1. ordered Hg0.4Zn0.6Se (P2_1): r2SCAN+rVV10 volume 25 A^3/atom
2. SrLaCuSi3 (Fmmm): r²SCAN volume 22 A^3/atom
3. perovskite ScRhO3: r²SCAN volume 10 A^3/atom
4. Ag2CdIBr3 (P1): r2SCAN+rVV10 volume 32 A^3/atom
5. MgAl3NOF12 (R3m): r2SCAN+rVV10 volume 13 A^3/atom
6. Ba2ScO4 (I4/mmm): TM volume 17 A^3/atom
7. baddeleyite (zirconium oxide), 15 GPa: rigid-ion Morse (force field) volume 11 A^3/atom [experimental value: ZrO2 (P21/c) at ambient pressure: volume 11.73 Å³/atom (298 K, diffraction)]
8. tin ditelluride (Pnnm): PET-OMat-S (machine-learned potential) volume 37 A^3/atom
9. ZrAsF (P4/nmm): r2SCAN+rVV10 volume 15 A^3/atom
10. Pd2Au3Zn (P-1): r²SCAN volume 16 A^3/atom
11. C14H24Ge2 (C2/m), 2 GPa: r2SCAN+D3(BJ) (remark: doubtful: the cell isn't fully relaxed) volume 9 A^3/atom
12. KP3 (I4/mcm): MACE-MPA-0 (machine-learned potential) volume 30 A^3/atom
13. LaGaCO (R-3m): r²SCAN volume 16 A^3/atom
14. Ga3B2As4Sb (Cm): r²SCAN volume 20 A^3/atom
15. Cs2TiF7 (C2/c): r²SCAN volume 18 A^3/atom
16. C5H11KO8S (P2_1): r2SCAN+rVV10 volume 9 A^3/atom [experimental value: volume 8.87 Å³/atom (140 K, diffraction)]
17. Pb4O2SBr2 (C2/m): PBEsol volume 25 A^3/atom
18. Zr2HfNbSe8 (C2/m), -1% biaxial strain in the (100) plane: rVV10 volume 25 A^3/atom
19. Al2VO5 (Cmcm): r2SCAN+U volume 10 A^3/atom
20. TlRuOCl4 (C2/m): r2SCAN+rVV10 volume 21 A^3/atom
21. AuCu5 (Pmmn), uniaxial strain ∥ [001]: +1.5%: EAM (force field) volume 13 A^3/atom
22. SrSb2O4 (C2/m): r2SCAN+rVV10 volume 18 A^3/atom
23. Zr8O2N (P-3m1): r²SCAN volume 19 A^3/atom
24. TlMnNpSe3 (P2_1/m): r2SCAN+rVV10 volume 29 A^3/atom
25. Mo2Ga5 (P4/mbm): r²SCAN volume 16 A^3/atom
26. K6FeS4 (P6_3mc): r2SCAN+rVV10 volume 28 A^3/atom
27. CuInAl4S8 (R3m): r²SCAN volume 18 A^3/atom
28. ScSbSe2 (P2_1/m): r2SCAN+rVV10 volume 29 A^3/atom
29. Cs2IrF6 (Fm-3m): SevenNet-0 (machine-learned potential) volume 21 A^3/atom [experimental value: Cs2IrF6 (P-3m1): volume 18.78 Å³/atom (296 K, diffraction)]
30. ordered Au7Sb0.5As0.5 (Amm2): r²SCAN volume 18 A^3/atom
31. FeCu4CoAl6 (Amm2): HSE06 volume 12 A^3/atom
32. Ta2NbWB4 (Amm2): r²SCAN volume 11 A^3/atom